ilmenite CdTiO3 (R-3): theory against experiment

Highest zone-center phonon (calculated without LO-TO splitting)
- expt.: 694 cm⁻¹ (powder, Raman spectroscopy)
- calculated, PBE: 657 cm⁻¹
- calculated, LDA: 693 cm⁻¹
- calculated, r2SCAN: 693 cm⁻¹
- calculated, HSE06: 704 cm⁻¹
- calculated, PBEsol: 674.6 cm⁻¹
- calculated, PET-OMAD-S (machine-learned potential): 667.8 cm⁻¹
- calculated, r2SCANh: 708 cm⁻¹

Static dielectric constant
- expt.: 27 (powder, in the basal plane, infrared reflectance)
- expt.: 20 (powder, along c, infrared reflectance)
- calculated, HSE06: 21.2
- calculated, r2SCAN: 20.6
- calculated, PBEsol: 21.57
- calculated, LDA: 20.68
- calculated, r2SCANh: 19.9
- calculated, PBE: 23.73

Entropy at 300 K
- expt.: 104.6 J/(mol K) (standard entropy, hexagonal, 298 K)
- calculated, PBEsol: 103.1 J/(K mol CdTiO3)
- calculated, PET-OMAD-S (machine-learned potential): 104.9 J/(K mol CdTiO3)

Volume
- expt.: 11.85 Å³/atom (diffraction)
- calculated, MACE-MPA-0+D3(BJ) (machine-learned potential): 11.97 Å³/atom
- calculated, HSE06+D3: 11.49 Å³/atom
- calculated, HSE06: 11.78 Å³/atom
- calculated, PET-OMAD-S (machine-learned potential): 11.73 Å³/atom
- calculated, optB88-vdW: 12.14 Å³/atom
- calculated, vdW-DF3-opt2: 11.86 Å³/atom
- calculated, LDA: 11.36 Å³/atom
- calculated, PET-OMAD-S+D3(BJ) (machine-learned potential): 11.5 Å³/atom
- calculated, PBE: 12.19 Å³/atom
- calculated, PBEsol: 11.78 Å³/atom
- calculated, WC: 11.8 Å³/atom
- calculated, r2SCAN: 11.82 Å³/atom
- calculated, PET-OMat-S (machine-learned potential): 12.28 Å³/atom
- calculated, AM05: 11.85 Å³/atom

Formation energy
- expt.: -1231 kJ/mol, or -2.551 eV/atom (formation enthalpy, 298 K, Barin's thermochemical tables)
- expt.: -1186.6 kJ/mol, or -2.4597 eV/atom (formation enthalpy, hexagonal, 298 K)
- calculated, optB86b-vdW: -2.451 eV/atom
- calculated, SevenNet-l3i5 (machine-learned potential): -2.269 eV/atom
- calculated, SevenNet-0 (machine-learned potential): -2.308 eV/atom
- calculated, r2SCAN: -2.547 eV/atom
- calculated, PBEsol: -2.365 eV/atom
- calculated, HSE06: -2.39 eV/atom
- calculated, LDA: -2.579 eV/atom
- calculated, MACE-MPA-0 (machine-learned potential): -2.425 eV/atom
- calculated, vdW-DF-cx: -2.397 eV/atom
- calculated, HSE06+D3: -2.406 eV/atom
- calculated, optB88-vdW: -2.635 eV/atom
- calculated, PBE: -2.268 eV/atom
- calculated, vdW-DF3-opt2: -2.469 eV/atom
- calculated, r2SCAN+U+rVV10: -2.562 eV/atom

Lattice constant a
- expt.: 5.248 Å (ilmenite, low-temperature form)
- expt.: 5.234 Å (ilmenite, powder)
- calculated, r2SCAN: 5.26 Å
- calculated, HSE06: 5.241 Å
- calculated, PBE: 5.303 Å
- calculated, PBEsol: 5.242 Å